Simulation summary

Calculations on Na<sub>2</sub>ScBiS<sub>4</sub> [P2/m] with r²SCAN+D3(BJ)-ATM yield a static k value of 21.
Calculations on Mo<sub>2</sub>Rh<sub>5</sub>Pt<sub>2</sub> [C2/m] with r2SCAN yield an unscreened Drude plasma energy of 3.91 eV, a lowest principal unscreened plasma frequency of 3.39 eV, a plasmonic quality factor −ε<sub>1</sub>/ε<sub>2</sub> at 633 nm of 0.34, a solar absorptance of an opaque sample of 26 %, a daylight transmittance of a 10 nm film of 8 % and a spectral width of the indefinite-permittivity range of 0.00 eV.
With r²SCAN+rVV10, we obtain for CeIn<sub>2</sub>PuSe<sub>4</sub> [P2/m] an energy above hull (E<sub>hull</sub>) of 86 meV atom⁻¹, a cohesive energy per atom of 4.39 eV atom⁻¹ and a mass density of 6.44 g/cm^3.
With r2SCAN, we obtain for HfNiAuAl [P-3m1] a DOS at the Fermi level (SOC included) of 0.44 per eV per atom.
Calculations on Cd<sub>2</sub>GeSn<sub>3</sub>Se<sub>6</sub> [C2/m] with r2SCAN yield a theoretical band-gap energy of 0.0 eV.
With LAK, we obtain for bismuth chromite [R3c] (remark: not the ground state) a highest spin moment of any atom of 2.839 μ_B. Measurements on BiCrO3 (C2/c) find an ordered moment of 2.55 μB (for Cr, by neutron diffraction).
Calculations on the (302) surface of BaSm2O4 [Pnma] with r2SCAN yield a specific surface energy of 1.0 J/m^2.
Calculations on SrCrO<sub>2</sub> [P4/mmm] with vdW-DF2 yield a highest spin moment of any atom of 3.113 μ_B.
Calculations on La<sub>4</sub>In<sub>4</sub>SeS [C2/m] with rev-vdW-DF2 yield a theoretical band-gap energy of 0.0 eV.
Calculations on YSc<sub>2</sub>Pd<sub>9</sub> [P4/mmm] with r2SCAN yield an Y 4d orbital occupancy per atom of 2.0, a band center ε_4d − E<sub>F</sub> of occupied Y states of -2.80 eV, a Sc 3d orbital occupancy per atom of 1.7, a band center ε_3d − E<sub>F</sub> of occupied Sc states of -2.57 eV, a Pd 4d orbital occupancy per atom of 9.3 and a band center ε_4d − E<sub>F</sub> of occupied Pd states of -2.65 eV.
With r²SCAN+rVV10, we obtain for KSrCl<sub>3</sub> [R-3] a V/N of 33 Å³ per atom.
Calculations on Ga<sub>2</sub>Al<sub>2</sub>As<sub>3</sub>Sb [Cmm2] (+1% uniaxial strain parallel to [010]) with PBEsol yield a lowest optical-branch frequency at the BZ center (negative for an imaginary mode) of 63.97 cm-1.